Formula, Symmetry, Method, Remark, Result, experiment
monoclinic CuGa2Te3I, Cm, r2SCAN+rVV10, -, formation energy relative to the convex hull 23 meV per atom; cohesive energy of the solid 3.11 eV per atom; ρ 5.59 g/cm^3; formation enthalpy with spin-orbit coupling -0.361 eV per atom, -
K2SnCl6, P21/c, r2SCAN+rVV10, -, formation energy relative to the convex hull 0.0 meV per atom; cohesive energy of the solid 3.26 eV per atom; ρ 2.79 g/cm^3; formation enthalpy with spin-orbit coupling -1.793 eV per atom, "K2SnCl6 (Fm-3m): formation enthalpy -1.748 eV/atom (single crystal, 298 K); K2SnCl6 (cubic, Fm-3m): density 2.71 g/cm³"
orthorhombic K2CdPo2, Ibam, r2SCAN+rVV10, -, formation energy relative to the convex hull 0.0 meV per atom; cohesive energy of the solid 2.47 eV per atom; ρ 5.08 g/cm^3; formation enthalpy with spin-orbit coupling -0.791 eV per atom, -
C10H12ClCuNO4, P-1, r2SCAN+rVV10, -, formation energy relative to the convex hull 219 meV per atom; cohesive energy of the solid 4.74 eV per atom; ρ 1.86 g/cm^3, -
monoclinic C6H4S4, P21/c, r2SCAN+rVV10, -, formation energy relative to the convex hull 290 meV per atom; cohesive energy of the solid 4.65 eV per atom; ρ 1.80 g/cm^3, -
monoclinic RbK(NO3)2, C2/c, DFT (r2SCAN), -, formation energy relative to the convex hull 8 meV per atom; cohesive energy of the solid 3.87 eV per atom; ρ 2.41 g/cm^3, -
monoclinic RbInSb, C2/m, r2SCAN+rVV10, -, formation energy relative to the convex hull 0.0 meV per atom; cohesive energy of the solid 2.60 eV per atom; ρ 5.10 g/cm^3; formation enthalpy with spin-orbit coupling -0.511 eV per atom, -
monoclinic KEr(NH2)4, C2/c, DFT (r2SCAN), 4f levels left out, formation energy relative to the convex hull 0.0 meV per atom; ρ 2.99 g/cm^3, -
monoclinic CsYCd2Br8, C2/m, r2SCAN+rVV10, -, formation energy relative to the convex hull 84 meV per atom; cohesive energy of the solid 3.16 eV per atom; ρ 4.23 g/cm^3, -
Na4CoTeO6, P2/c, r2SCAN+U, -, formation energy relative to the convex hull 0.0 meV per atom; ρ 4.48 g/cm^3; formation enthalpy with spin-orbit coupling -1.706 eV per atom, -
trigonal MgPtTeO6, P-31c, DFT (r2SCAN), -, formation energy relative to the convex hull 0.0 meV per atom; cohesive energy of the solid 4.37 eV per atom; ρ 7.21 g/cm^3; formation enthalpy with spin-orbit coupling -1.400 eV per atom, -
LuSBr, Pmmn, r2SCAN+rVV10, -, formation energy relative to the convex hull 0.0 meV per atom; cohesive energy of the solid 5.28 eV per atom; ρ 5.77 g/cm^3, "density 5.67 g/cm³ (FeOCl type, X-ray density)"
CdMnBr4, P2/m, r2SCAN+U+rVV10, -, formation energy relative to the convex hull 3 meV per atom; ρ 4.84 g/cm^3, -
trigonal AcGaWO6, P312, DFT (r2SCAN), -, formation energy relative to the convex hull 64 meV per atom; cohesive energy of the solid 6.22 eV per atom; ρ 7.69 g/cm^3; formation enthalpy with spin-orbit coupling -2.723 eV per atom, -
orthorhombic ZnBeSe2, Pmn21, DFT (r2SCAN), -, formation energy relative to the convex hull 20 meV per atom; cohesive energy of the solid 3.46 eV per atom; ρ 4.87 g/cm^3, -
orthorhombic FrGdZnSe3, Cmcm, r2SCAN+rVV10, -, formation energy relative to the convex hull 0.0 meV per atom; ρ 6.13 g/cm^3; formation enthalpy with spin-orbit coupling -1.619 eV per atom, -
rhombohedral Cs2Ag2MnBr6, R-3m, r2SCAN+U+rVV10, -, formation energy relative to the convex hull 72 meV per atom; ρ 4.59 g/cm^3, -
triclinic Fe(N2H5)2(SO4)2, P-1, r2SCAN+U+rVV10, "One compound that might be among its lowest competing phases, Fe7S8 (from the Materials Project, space group P3_121, with 45 atoms in its primitive cell), went uncalculated, so the energy above the hull may be too low", formation energy relative to the convex hull 88 meV per atom, -
triclinic LaSe2F, P-1, DFT (r2SCAN), -, formation energy relative to the convex hull 67 meV per atom; cohesive energy of the solid 4.92 eV per atom; ρ 5.48 g/cm^3, -
pseudo-scheelite CsReO4, -, DFT (r2SCAN), -, formation energy relative to the convex hull 0.0 meV per atom; cohesive energy of the solid 5.32 eV per atom; ρ 5.15 g/cm^3; formation enthalpy with spin-orbit coupling -2.044 eV per atom, "density 4.99 g/cm³ (orthorhombic H0_4), formation enthalpy -1076 kJ/mol (298 K)"
trigonal Rb3CaHg2F9, P-3m1, DFT (r2SCAN), -, formation energy relative to the convex hull 8 meV per atom; cohesive energy of the solid 3.56 eV per atom; ρ 5.24 g/cm^3; formation enthalpy with spin-orbit coupling -2.674 eV per atom, -
tetragonal Cs2AgCuF6, I4/mmm, DFT (r2SCAN), -, formation energy relative to the convex hull 0.0 meV per atom; cohesive energy of the solid 3.58 eV per atom; ρ 5.61 g/cm^3, -
monoclinic C6H8AuCl5N4, C2/c, r2SCAN+rVV10, -, formation energy relative to the convex hull 182 meV per atom; cohesive energy of the solid 4.19 eV per atom; ρ 2.61 g/cm^3; formation enthalpy with spin-orbit coupling -0.253 eV per atom, -
trigonal CuInP2Se6, P-31c, r2SCAN+rVV10, -, formation energy relative to the convex hull 13 meV per atom; cohesive energy of the solid 3.30 eV per atom; ρ 5.07 g/cm^3, -